{"compound": "TiHg2Cd", "space_group": "P4/mmm", "method": "r²SCAN", "CIELAB lightness L*": 74, "a*": 2, "CIELAB b* (+ yellow, − blue)": -4, "C* value in CIELAB color space": 4}
{"compound": "SiO2 (silica)", "space_group": "I41/amd", "system": "fixed GeO2 cell", "method": "GLLB-SC", "computed lowest direct bandgap [eV]": 7.250, "experiment": "unstrained SiO2 (P42/mnm): optical gap 8.75 eV (single crystal, 290 K, optical absorption threshold)"}
{"compound": "YZr2Rh3", "space_group": "P4/mmm", "method": "r²SCAN", "cell volume per atom [A^3/atom]": 18.6}
{"compound": "AlS (aluminum monosulfide)", "space_group": "C2/m", "method": "r2SCAN+rVV10", "electron effective mass parallel to the layers [m_e]": 0.50, "density-of-states mass of conduction electrons [m_e]": 1.1, "conduction band effective density of states Nc at 300 K [cm⁻³]": 3e+19, "ΔE to next CB [eV]": 1.33, "valence-band hole effective mass [m_e]": 0.64, "hole effective mass parallel to the layers [m_e]": 0.45}